DFT results

Task: estimate the r2SCAN+rVV10 shifted to the HSE06 gap result for monoclinic C₆H₁₆Cl₄MnN₂ [P2₁/m].
Answer: direct absorption onset at α = 1 μm⁻¹ 6.00 eV, calculated offset of the absorption onset above the band gap 0.01 eV, direct absorption onset at α = 10 μm⁻¹ 6.32 eV, α_dir(589 nm) 0.00 per μm and limiting efficiency of a 0.5-micrometre-thick solar cell based on the direct absorption spectrum 0.0 %

Task: estimate the r2SCAN meta-GGA result for hexagonal CoGa₂Sc₆ [P6̄2m].
Answer: R(450 nm) 44 %, R(550 nm) 46 %, R(633 nm) 50 % and R(650 nm) 50 %

Task: estimate the r2SCAN meta-GGA result for a (101)-oriented orthorhombic MgO₃Sn₂ surface [Pnma] (terminated by Sn (out of SnO), with O (out of Sn₂O), Sn, O, Mg, O, 2 Sn (out of Sn₂O), O (out of SnO) and O beneath).
Answer: surface relaxation Δz of the outer Sn atoms (relative to the slab center, outward positive) 0.07 Å

Q: What does r2SCAN+rVV10 give for orthorhombic Sc₅Si₂Te [Cmcm]?
A: The formation enthalpy is -0.9 eV per atom.

Q: What does r2SCAN meta-GGA give for tetragonal CaRh₃Ta₂ [P4/mmm]?
A: The principal component of the electric field gradient at the calcium site is -4.56 ×10²¹ V/m², the EFG asymmetry parameter η at the Ca site is 0.00, the unsigned quadrupole coupling constant (QCC) of Ca is 4.50 MHz, the maximum calcium nuclear quadrupole resonance (NQR) frequency is 0.964 MHz, the principal component of the electric field gradient at the tantalum site is 8.20 ×10²¹ V/m² and the EFG asymmetry parameter η at the Ta site is 0.00.

Task: estimate the HSE06 hybrid DFT result for Ca2VO4Cl [Pbcm].
Answer: calculated minimum direct band gap 4.93 eV and calculated electronic band gap E_g with SOC included 4.93 eV

Task: estimate the HSE06 hybrid DFT result for monazite NdO₄P.
Answer: K_0 121 GPa
Measurements on NdO4P (P21/c) find a bulk modulus of 127 GPa (polycrystal).

Q: What does BEEF-vdW give for tetragonal Al₄Co₂RhRu [I4/mmm]?
A: The K_0 is 185 GPa.

Q: What does HSE06 hybrid DFT give for Rb3Pt2O4 [Cmcm]?
A: The calculated minimum direct band gap is 1.17 eV.

Q: What does optB88-vdW give for rhombohedral As₂BaRu [R3̄m]?
A: The average volume per atom is 23 Å³ per atom.

Q: What does r2SCAN+rVV10 give for a Ti₅Te₄(110)/BaSe₃(001) junction (remark: this method failed a lab check: work of separation)?
A: The W_sep is 0.946 J/m².

Q: What does HSE06 + spin-orbit coupling give for holes in Cu3N [Pm-3m]?
A: The peak τ-scaled power factor σS²/τ at 300 K under the constraint abs(S) ≥ 100 μV K⁻¹ is 11 ×10¹⁰ W/(m K² s).

Task: estimate the r2SCAN meta-GGA result for tetragonal As₄Co₃La₂ [P4̄m2].
Answer: K_0 105 GPa

Task: estimate the r2SCAN+rVV10 result for Na3Sr3GaP4 [P63mc] (at 600 K).
Answer: phonon thermal conductivity (κ_ph) 0.87 W/mK, κ_L (isotopically pure) 0.87 W/mK, κ_lat (grain size 100 nm) 0.75 W/mK, lattice component of thermal diffusivity 0.54 mm²/s, isochoric heat capacity Cv 1.62 MJ/(m³ K) and heat-capacity-weighted anharmonic linewidth (% of frequency) 7.3

Q: What does phonons alone in r2SCAN, at 300 K give for cubic GaLi₂Pt [F4̄3m]?
A: The electron λ_mfp (300 K, r2SCAN) is 10.7 nm.

Task: estimate the r2SCAN meta-GGA result for cubic AgMnZn₂ [Fm3̄m].
Answer: unscreened free-carrier plasma energy ħω_p 7.43 eV, lowest plasmon energy 12.28 eV, −ε_1/ε_2 at 633 nm 1.3, percentage of solar radiation absorbed by an opaque slab 32 %, visible transmittance T_vis at a film thickness of 10 nm 51 % and average interband ε₂ between 800 and 2500 nm 12

Task: estimate the r2SCAN meta-GGA result for rhombohedral Ir₄Mn [R3̄m] (remark: not the ground state).
Answer: average volume per atom 14 Å³ per atom

Q: What does HSE06 hybrid DFT give for rhombohedral GeOV₂ [R3m] (remark: doubtful: the cell isn't fully relaxed)?
A: The lowest q = 0 optical phonon frequency ν_opt (minus sign if imaginary) is 68.92 cm-1.

Task: estimate the r2SCAN meta-GGA result for Mg6Ir2Zn [P42/mnm].
Answer: formation enthalpy -0.3 eV per atom

Task: estimate the r2SCAN+rVV10 result for a Mg₃NF₃(100)/hexagonal MoTe₂(0001) junction.
Answer: W_sep 0.414 J/m², shortest nearest-neighbour distance across the interface 3.25 Å and interface dipole -0.222 eV

Q: What does r2SCAN with HSE06 band edges give for oxygen substituting for phosphorus in tetragonal Mg₂P₄SiSn [I4̄]?
A: The emission FWHM at 300 K for hole capture in charge state -1 is 0.36 eV.

Task: estimate the r2SCAN+rVV10 shifted to the HSE06 gap result for monoclinic AsCs₂HSn [P2₁/m].
Answer: long-wavelength index of refraction 2.50, high-frequency dielectric constant 6.27, refractive index n (λ = 589 nm) 2.96, birefringence Δn at long wavelengths 0.444, birefringence (λ = 589 nm) 0.848 and direct absorption onset at α = 1 μm⁻¹ 1.53 eV

Task: estimate the HSE06 hybrid DFT result for tetragonal Ge₂NiSiSr [I4mm].
Answer: calculated bandgap 0.0 eV

Task: estimate the MACE-MPA-0+D3(BJ) (machine-learned potential) result for trigonal Hf₂S₁₀Sn₃ [P3̄m1].
Answer: lowest q = 0 optical phonon frequency ν_opt (minus sign if imaginary) 15.80 cm-1

Q: What does r2SCAN0 give for Pb2(VO)3(SeO3)5 [Pnma]?
A: The calculated bandgap is 5.2 eV.
In the lab, Pb2(VO)3(SeO3)5 (orthorhombic) shows a band gap of 3.14 eV.

Task: estimate the r2SCAN meta-GGA result for a (011)-oriented monoclinic CuMn₃O₁₆P₄ surface [Pm] (O-terminated, with O, P, 2 O and Mn beneath).
Answer: work function Φ 7.6 eV

Task: estimate the PBEsol + spin-orbit coupling result for hexagonal GaHfPd [P6̄2c].
Answer: Drude plasma energy 1.8 eV, r.m.s. band velocity at the Fermi level 0.23 ×10⁶ m/s, sum of the spin-up and spin-down DOS at the Fermi energy 0.38 per eV per atom, electron-phonon coupling strength 0.50, λ_tr 0.60 and median phonon energy weighted by α_tr²F(ω)/ω 9.4 meV

Q: What does r2SCAN+rVV10 give for orthorhombic Cm₃AsSe₂ [Immm]?
A: The Cm–As nearest-neighbor distance is 2.89 Å and the Cm–Se nearest-neighbor distance is 2.93 Å.

Q: What does r2SCAN meta-GGA give for CaAl9ZrO15(BO3) [P63/m] (at 300 K)?
A: The phonon frequency at 50% of cumulative κ_lat (grain size 100 nm) is 114 cm-1 and the phonon frequency at 90% of cumulative κ_lat (grain size 100 nm) is 391 cm-1.

Task: estimate the r2SCAN meta-GGA result for SrPd(IO3)4 [P1].
Answer: E_above_hull 0.0 meV/atom, energy of cohesion 3.22 eV per atom, mass per unit volume 5.10 g/cm3 and ΔE_f with SOC -0.709 eV per atom

Q: What does r2SCAN meta-GGA give for a (0001)-oriented hexagonal Ru₃W surface [P6₃/mmc]?
A: The work function Φ is 4.7 eV.

Task: estimate the r2SCAN meta-GGA result for orthorhombic CoLiMnO₄ [Imma].
Answer: total magnetic moment per atom 0.0 Bohr magnetons per atom